AgTaHf (P4/nmm) was studied in AM05, where its calculated E_g equals 0.00 eV.

Within mBJ, paramelaconite (Cu₄O₃) (at the r²SCAN equilibrium geometry) is found to have a calculated E_g of 1.21 eV. In experiments on Cu4O3 (I41/amd), the optical gap is 1.37 eV (the onset of strong absorption, above a weaker tail, at room temperature, by optical absorption, on a film).